Computed values

formula	symmetry	system	theory	remark	result	measured
ZnBeGe₂N₄	#31	element: Ge	r²SCAN+rVV10, harmonic	-	lowest optical phonon at Γ (negative if imaginary) by r2SCAN 148 cm⁻¹; highest phonon at Γ without the LO shift by r2SCAN 818 cm⁻¹; lowest phonon among the waves that double the cell (negative if imaginary) by r2SCAN 104 cm⁻¹; most imaginary phonon (negative, or 0 if there is none) by r2SCAN 0 cm⁻¹; top of the phonon spectrum by r2SCAN 867 cm⁻¹; mean phonon frequency by r2SCAN 482 cm⁻¹	-
CsRbNa₂O₄	#164	temperature: 300	PET-OMAD, anharmonic (SCPH) (on a structure that the potential relaxed and DFT didn't)	-	lowest static frequency in the superlattice at 300 K by SCPH in a learned potential 30 cm⁻¹; static frequency of the softest mode that doubles the cell at 300 K by SCPH in a learned potential 30 cm⁻¹; static frequency of the lowest optical mode at Γ, if it's polar, at 300 K by SCPH in a learned potential 49 cm⁻¹; vibrational free energy at 300 K by SCPH in a learned potential -9.6 meV per atom; temperature from which it is stable by SCPH in a learned potential 0.0 K	-
Cd3Br2F4	R-3m	-	r²SCAN+D4	-	volume 18.2 Å³ per atom	-
CaCN₂ (calcium cyanamide)	#166	-	PBE	doubtful: it includes the strain energy of another functional's geometry	formation energy -0.90 eV per atom	formation enthalpy -350.6 kJ/mol (F5_1, 298 K)
InP3	R-3m	-	PBE	-	volume 20.8 Å³ per atom	volume 19.79 Å³/atom (diffraction)
NaCu₃Te₂	#166	-	r2SCAN	-	density 6.29 g/cm³; energy above competing phases 55 meV/atom; cohesive energy 3.17 eV/atom	-
Ba₂CuZn₂As₃	#194	-	HSE06	-	theoretical band gap 0.49 eV	-
HfGe₂Si₃N₈	#6	under biaxial strain of -0.8% in the (100) plane	r2SCAN	-	electron effective mass 0.41 electron masses	-
MgSn₃O₄	#25	2D sheet, layer count 1	LDA	-	cleavage energy 0.43 J/m²	-
CoVO₃	#2	double counting: fixed, kelvin: 600	PBEsol+DMFT at 600 K with a fixed double counting, paramagnetic	-	paramagnet's gap by DMFT 0.0 eV; mass enhancement by DMFT 1.7; electronic heat capacity coefficient γ by DMFT, per formula unit 26.5 mJ/(mol K²); paramagnet's largest lasting local moment along one axis by DMFT 2.7 μB; largest instantaneous local moment along one axis by DMFT 2.80 μB	-
Cs₃Co₂O₅	#1	-	r²SCAN+U	-	theoretical least direct gap 1.83 eV	-
Si2O2NF	Cc	-	optB86b-vdW	-	exfoliation energy 14.5 meV/Å²	-
TlCuTe	Pnma	-	r²SCAN+rVV10	without LO-TO splitting	highest zone-center phonon 146 cm⁻¹	-
Ag₃CuF₆	#2	-	r²SCAN+rVV10	-	magnetic moment 0.00 μB per atom	-
BaCaCo₂O₅	#125	-	r²SCAN+U+rVV10	-	density 5.51 g/cm³; energy above competing phases 9 meV/atom	-
hafnon (hafnium silicate)	-	-	PBEsol	-	formation energy -3.32 eV per atom	formation enthalpy -2050.6 kJ/mol (hafnon (zircon structure), 298 K, drop solution calorimetry)